Computed values

Q: What does r2SCAN+rVV10 give for orthorhombic PO$_{2}$F (P2$_{1}$2$_{1}$2$_{1}$)?
A: The calculated least direct gap is 6.50 eV.

Q: What does mTASK give for Ruddlesden-Popper Zr$_{2}$Ba$_{3}$S$_{7}$ (P4$_{2}$/mnm) (geometry from r2SCAN plus rVV10 nonlocal correlation)?
A: The calculated least direct gap is 1.77 eV.
Experimentally, it has a band gap of 1.28 eV (single crystal, 295 K, photoluminescence peak).

Task: estimate the HSE06 result for trigonal Al$_{2}$AgCsBr$_{8}$ (P$\bar{3}$).
Answer: calculated least direct gap 4.59 eV and calculated band gap with spin-orbit coupling 4.46 eV

Task: estimate the HSE06 result for orthorhombic TeSeO$_{4}$ (Ima2).
Answer: calculated least direct gap 4.44 eV, calculated band gap with spin-orbit coupling 4.15 eV, density 4.63 g/cm³ and energy above competing phases -22 meV/atom
In the lab, TeSeO4 (Cc) shows a density of 4.927 g/cm³ (X-ray diffraction).